According to DFT-r2SCAN, Cs₂Y₂W₃O₁₃ (space group P6₃/mmc, no. 194) has a magnetic moment per atom of 0.00 μ_B/atom.
At the DFT-r2SCAN level, AgNbO₃ (silver niobate) (space group R3̄, no. 148) shows a formation enthalpy of -2.08 eV atom⁻¹.
When SrAgP (P63/mmc) is measured, the volume is 23.09 Å³/atom (diffraction). At the r²SCAN+rVV10 level, SrAgP (space group P6₃/mmc, no. 194) shows an average volume per atom of 22.9 Å³ per atom.
At the DFT-r2SCAN level, Na₄SbH (space group Cmc2₁, no. 36) shows a magnetic moment per atom of 0.00 μ_B/atom.
According to DFT-HSE06, δ-magnesium borohydride has a calculated minimum direct band gap of 6.70 eV.
According to DFT-r2SCAN, Li8Bi2PdO10 (space group C2/m) has a mass per unit volume of 5.68 g cm⁻³, an energy above the convex hull of competing phases of -2 meV atom⁻¹ and a cohesive energy (E_coh) of 4.02 eV atom⁻¹.
According to DFT-PBE, SrAl₂ (space group Fd3̄m, no. 227) (in the LaAl₂ lattice) has a wavenumber of the lowest-lying optical phonon at the Brillouin zone centre (negative if imaginary) of 137.4 1/cm.
At the PBEsol, for one domain at 0 K level, Na₂S (sodium sulphide) (space group P6₃mc, no. 186) shows a magnitude of d33 along [001] of 133.3 pC/N.
According to DFT-PBEsol, BN (space group F-43m) (+3% uniaxial strain along [110], other dimensions held) has a strain energy per atom of 14.40 meV atom⁻¹ and a uniaxial stress (tension positive) of 25.57 GPa.
At the DFT-PBE level, LiLaO₂ (space group P2₁/c, no. 14) shows a mass per unit volume of 5.54 g cm⁻³, an energy above the convex hull of competing phases of 24 meV atom⁻¹ and a cohesive energy (E_coh) of 5.83 eV atom⁻¹.
At the GW (G0W0 from PBE) level, MgB₂C₂ (space group P3̄m1, no. 164) shows a calculated energy band gap of 2.88 eV.
According to DFT-r2SCAN, CdZn₆Al (space group P6̄m2, no. 187) has an incompressibility of 78 GPa.
At the DFT-PBE level, KNa₅O₃ (space group P3m1, no. 156) shows a magnetic moment per atom of 0.00 μ_B/atom.
At the r²SCAN, of the electrons alone, at long wavelengths level, Y₂Be₃Si₆O₁₈ (space group P6/mcc, no. 192) shows a refractive index (RI) of 1.583 and a birefringence of 0.033.
At the r²SCAN+rVV10 level, Sr2ThF8 (space group I4/mmm) (no spin) shows a mass per unit volume of 4.87 g cm⁻³ and a cohesive energy (E_coh) of 5.90 eV atom⁻¹.
Experiment gives GeTeS (β) a density of 4.7 g/cm³ (phase obtained by shock compression). At the r²SCAN+rVV10 level, GeTeS (space group I212121) shows a mass per unit volume of 4.41 g cm⁻³, an energy above the convex hull of competing phases of 36 meV atom⁻¹ and a cohesive energy (E_coh) of 3.40 eV atom⁻¹.
At the DFT-r2SCAN level, Sr3Lu(PO4)3 (space group R3c) shows a formation enthalpy of -3.14 eV atom⁻¹.
At the DFT-r2SCAN level, Tl₂TeO₃ (thallium tellurite) (space group P3, no. 143) shows a lightest principal electron mass of 0.52 m0, a m*e along the heaviest axis of 1.50 m0, an electron density-of-states effective mass of 1.63 m0, a CB to CB+1 separation ΔE at the CBM k-point of 1.94 eV, a closest approach in energy of the next band to the lowest conduction band in the vicinity of the CBM of 1.47 eV and a minimum eigenvalue of the hole effective-mass tensor of 0.51 m0.
According to r²SCAN+rVV10, HgCdO2 (space group R-3m) has a mass per unit volume of 8.88 g cm⁻³, an energy above the convex hull of competing phases of 9 meV atom⁻¹ and a cohesive energy (E_coh) of 2.83 eV atom⁻¹.
In the lab, TaC (Fm-3m) at ambient pressure shows a volume of 11.04 Å³/atom (diffraction). According to TPSS, rocksalt tantalum carbide (under 5 GPa) has an average volume per atom of 11.0 Å³ per atom.
At the SevenNet-0 (machine-learned potential) level, AuGaPAs (space group P3m1, no. 156) (remark: doubtful: it relaxed to a cell whose proportions differ from the given one's by over 8%) shows an average volume per atom of 22.8 Å³ per atom.
At the DFT-PBEsol level, ScAgO₂ (space group P6₃/mmc, no. 194) (remark: without LO-TO splitting) shows a highest optical phonon frequency at Γ of 672 1/cm.
According to Boltzmann equation in PET-MAD, on a structure that the potential relaxed and DFT didn't, KGaGe2O6 (space group Fdd2) (temperature: 300) has a mean lattice thermal conductivity κL at 300 K (BTE, machine learning potential) of 2.08 W/m·K, a highest principal lattice thermal conductivity at 300 K from the Peierls–Boltzmann equation with a machine-learned force field of 2.65 W/m·K, a MLIP-BTE phonon thermal conductivity at 300 K, minimised over all directions of 1.22 W/m·K, a MLIP-based Boltzmann-transport lattice thermal conductivity anisotropy (highest/lowest direction) at 300 K of 2.17, a mean phonon thermal conductivity κph at 300 K for isotopically pure material (Boltzmann transport, machine-learned force field) of 2.08 W/m·K and a mean relative phonon linewidth at 300 K (BTE, machine-learning potential) of 4.1 %.
According to DFT-r2SCAN, SrPbSn (space group C2/m, no. 12) has a formation enthalpy of -0.51 eV atom⁻¹.
According to DFT-PBEsol, K₄ClF₃ (space group Pm3̄m, no. 221) has an isotropic aggregate VS of 2.508 km/s and a ΘD (elastic) of 295.0 K.
According to DFT-r2SCAN, TlBiSnS₄ (space group Pmma, no. 51) has a magnetic moment per atom of 0.00 μ_B/atom.
According to PET-OMAD-S (machine-learned potential), L21 TiNi₂Sn (under 4 GPa) has a VRH shear modulus G of 43.60 GPa, a Hill Young's modulus EH of 120.9 GPa, a second-order elastic constant C11 of 200.0 GPa, a second-order elastic constant C12 of 166.9 GPa, a second-order elastic constant C44 of 81.40 GPa and a Voigt-Reuss-Hill Poisson ratio ν_VRH of 0.387.
When ZnO (P63mc) at ambient pressure is measured, the linear thermal expansion coefficient is 6.7 10⁻⁶/K (293 to 1273 K). According to DFT-PBEsol, ZnO (zinc oxide) (under 12 GPa) (remark: doubtful) has a directionally averaged linear coefficient of thermal expansion (CTE) at 300 K of -0.837 10⁻⁶/K.
According to PBE+D3(BJ), CdCl₂ (cadmium chloride) (space group R3̄m, no. 166) (biaxially strained by +1.2% in the (0001) plane) (remark: doubtful) has a c-axis κ_lat at 300 K of 0.789 W/m·K.
According to DFT-r2SCAN, a neutral Mg vacancy (site 1 of 2) in SrMg2 (space group P63/mmc) (36-atom cell) has a mean density of states in a window of roughly ±0.4 eV centred on EF of 0.661 states/eV per atom.
According to DFT-r2SCAN, AlB2-type yttrium diboride (space group P6/mmm, no. 191) (-3.6% equibiaxial strain in (0001), other strain components zero) has a (ρλ)_ab of 9.610 10⁻¹⁶ Ω m², a ρλ along the c-axis of 14.48 10⁻¹⁶ Ω m², a strain energy per atom of 43.86 meV atom⁻¹ and an average in-plane stress (tensile positive) of -17.28 GPa.
At the DFT-r2SCAN level, CuPt-ordered In₂SbAs shows an average volume per atom of 31.8 Å³ per atom.